First-principles data

Task: estimate the DFT-r2SCAN result for tetragonal TiMnAl$_{2}$ in P4/mmm.
Answer: Ti 3d contribution to N(E$_{F}$) in states per eV per Ti atom 0.93, Mn 3d contribution to N(E$_{F}$) in states per eV per Mn atom 0.78 and Al 3p contribution to N(E$_{F}$) in states per eV per Al atom 0.19

Task: estimate the r2SCAN+rVV10 result for rhombohedral LiAgSr$_{2}$Br$_{6}$ in R3.
Answer: effective mass of electrons 0.38 m_e

Q: What does DFT (LDA) give for orthorhombic CsTl$_{4}$I$_{5}$(001) in Immm (12.5-Å-thick slab) (remark: doubtful: it includes the strain energy of another functional's geometry)?
A: The specific surface energy is 0.26 J m⁻².

Task: estimate the r2SCAN shifted to the HSE06 gap result for triclinic LiLa$_{5}$Si$_{4}$ON$_{10}$ in P1.
Answer: n$_{∞}$ 2.35, high-frequency dielectric constant 5.51, RI at 589 nm 2.44, long-wavelength birefringence 0.088, birefringence (λ = 589 nm) 0.106 and Abbe no. 19

Task: estimate the r2SCAN + SOC result for orthorhombic K$_{2}$NiAs$_{2}$ in Cmcm (remark: The undoped crystal's own electrons and holes change the coefficient by 10 μV/K or more up to 10¹⁸ per cm³ at 300 K, up to 10²⁰ at 600 K and up to 10²⁰ at 900 K, and the second set's often at heavier doping and lower temperature too. Those values, of which some even have their sign reversed, hang on the gap, and on giving electrons and holes the same relaxation time. r2SCAN usually makes a gap too narrow. HSE06 gives these bands a gap of 1.41 eV).
Answer: electrical conductivity per relaxation time σ/τ of the undoped material at room temperature 0.017 ×10¹⁸ per Ω m s, electrical conductivity per relaxation time σ/τ of the undoped material at 600 K 0.91 ×10¹⁸ per Ω m s and electrical conductivity per relaxation time σ/τ of the undoped material at 900 K 3.8 ×10¹⁸ per Ω m s

Q: What does DFT-r2SCAN give for orthorhombic Sr$_{4}$PdPt$_{3}$ in Pmm2?
A: The plasma energy ħω_p is 1.29 eV, the square root of the mean-square Fermi velocity is 3.50 ×10⁵ m/s, the bulk resistivity × electron mean free path is 122 ×10⁻¹⁶ Ω m², the minimum plasma frequency is 0.94 eV, the largest principal plasma frequency is 1.59 eV and the resistivity–mean free path product along the best axis is 74.0 ×10⁻¹⁶ Ω m².

Q: What does DFT-r2SCAN give for orthorhombic K$_{6}$Ir$_{2}$O$_{9}$ in Cmcm?
A: The compression modulus is 36 GPa.

Q: What does r2SCAN with HSE06 band edges give for substitutional Y on the Sr site (Y$_{\mathrm{Sr}}$) in orthorhombic SrTeO$_{4}$ in Pbcn?
A: The unpaired electron number in the q = +1 state is 0.00, the unpaired electron number in the q = 0 state is 1 and the unpaired electron number in the q = -1 state is 0.00.

Q: What does DFT-HSE06 give for rhombohedral La$_{2}$MgMnO$_{6}$ in R$\bar{3}$?
A: The calculated min. direct gap is 4.38 eV.

Task: estimate the r2SCAN+D3(BJ) result for PdAgC4N4 in Cmcm.
Answer: formation energy 0.55 eV atom⁻¹

Q: What does r2SCAN+rVV10 with HSE06 band edges give for Cu on Ag's site in AgCuAl2Te4 in I-4 (in the growth that favours it most)?
A: The E$_{f}$(q = 0, E$_{F}$ = E$_{VBM}$) is -0.01 eV.

Task: estimate the DFT-HSE06 result for rhombohedral SrCrF$_{6}$ in R$\bar{3}$.
Answer: size of the largest magnetic moment inside any chromium atomic sphere 1.64 μ_B

Q: What does r2SCAN+rVV10 give for the 189Os Mössbauer effect in monoclinic Tl$_{2}$OsBr$_{4}$F$_{2}$ in C2/m?
A: The Os IS (vs. 189Ir source) is 0.97 mm/s.

Task: estimate the r2SCAN + SOC result for tetragonal BaSr$_{3}$Sb$_{2}$O in I4mm (remark: The undoped crystal's own electrons and holes change the coefficient by 10 μV/K or more up to 10¹⁸ per cm³ at 900 K, and the second set's often at heavier doping and lower temperature too. Those values hang on the gap, and on giving electrons and holes the same relaxation time. r2SCAN usually makes a gap too narrow. HSE06 gives these bands a gap of 1.13 eV).
Answer: thermoelectric power of the undoped crystal at 600 K with density-of-states scattering -509 uV/K and thermoelectric power of the undoped crystal at 900 K with density-of-states scattering -378 uV/K

Task: estimate the r2SCAN+rVV10 with HSE06 band edges result for a trigonal La$_{2}$O$_{3}$ (0001)/orthorhombic Ta$_{3}$N$_{5}$ (001) heterostructure.
Answer: hole barrier from La$_{2}$O$_{3}$ into Ta$_{3}$N$_{5}$ -1.12 eV and electron barrier from Ta$_{3}$N$_{5}$ into La$_{2}$O$_{3}$ 1.92 eV

Task: estimate the DFT-r2SCAN result for tetragonal SmRh$_{4}$B$_{4}$ in P4$_{2}$/nmc.
Answer: bare conduction-electron plasma energy E$_{p}$ 3.64 eV, lowest unscreened intraband plasma energy over electric-field directions 2.84 eV, total solar absorptance of an opaque surface 43 %, luminous transmittance of a 10 nm thick film 24 % and average imaginary part of the interband relative permittivity (800–2500 nm) 33

Task: estimate the DFT-PBEsol result for Mn3Ge in Pm-3m (spins 120° order).
Answer: N(E) within ~0.2 eV of E$_{F}$ 0.850 states/eV per atom, Fermi velocity averaged over the Fermi surface 2.101 10⁵ m/s and highest spin moment of any atom 2.357 μ_B
In experiments on Mn3Ge (P63/mmc), the ordered moment is 2.2 μB (for Mn, give or take 0.1, at 10 K, by polarised neutron diffraction, on a single crystal).

Q: What does DFT-r2SCAN give for a neutral Sm vacancy in SmZn12 in I4/mmm (Sm-rich)?
A: The E$_{f}$ (unrelaxed) is 4.15 eV.

Task: estimate the DFT-r2SCAN result for Zn2SeS in P-4m2.
Answer: compression modulus 72 GPa

Q: What does r2SCAN+U give for trigonal CaMnRuO$_{6}$ in P312?
A: The average phonon wavenumber is 365 cm^-1, the Debye temperature from the first moment of the phonon density of states is 699 K, the ZPE is 67.8 meV/atom and the constant-volume specific heat capacity at 298 K is 0.582 kJ/(kg K).

Task: estimate the DFT-r2SCAN result for NbRhPdPt in I-4m2.
Answer: 400–700 nm absorption cross section per volume of a sphere in water in the small-particle limit 6.4 μm²/μm³ and 700–1350 nm absorption cross section per volume of a sphere in water in the small-particle limit 4.0 μm²/μm³

Q: What does DFT-HSE06 give for substitutional C on the N site (C$_{\mathrm{N}}$) in orthorhombic Ca$_{3}$VN$_{3}$ in Cmcm (8g site at (0.19, 0.62, 0.25))?
A: The (0/-) thermodynamic transition level above the valence band edge is 0.83 eV and the (0/-) thermodynamic transition level below the conduction band edge is 1.06 eV.

Task: estimate the HISS result for monoclinic Na$_{2}$Ga$_{2}$S$_{3}$Se in C2.
Answer: lowest zone-center optical phonon frequency (negative if imaginary) 79.11 cm^-1

Q: What does DFT-r2SCAN give for orthorhombic SrCuIn$_{2}$ in Cmcm?
A: The absolute value of eQV_zz/h at the copper nucleus is 7.29 MHz, the position of the highest-frequency peak in the copper NQR spectrum is 3.72 MHz, the indium electric field gradient (V$_{zz}$) is 8.66 ×10²¹ V/m², the In quadrupolar asymmetry parameter η$_{Q}$ is 0.50, the absolute value of eQV_zz/h at the indium nucleus is 162 MHz and the position of the highest-frequency peak in the indium NQR spectrum is 26.4 MHz.